DFT results

CuO (Pbam) by r2SCAN+U → largest atomic magnetic moment 0.64 Bohr magnetons, magnetic polarization J 0.00 T, energy of the lowest non-ferromagnetic order relative to the ferromagnetic state -50 meV per magnetic atom; vs experiment: CuO (monoclinic tenorite, AF1 collinear AFM phase, C2/c): ordered moment 0.68 μB (for Cu, neutron diffraction)
Ag1 Al3 Y1 (I4mm) by r2SCAN → CIELAB lightness L* 80, a* value 2, b* coordinate in CIELAB colour space 0.00, chroma in the CIE L*a*b* colour space 2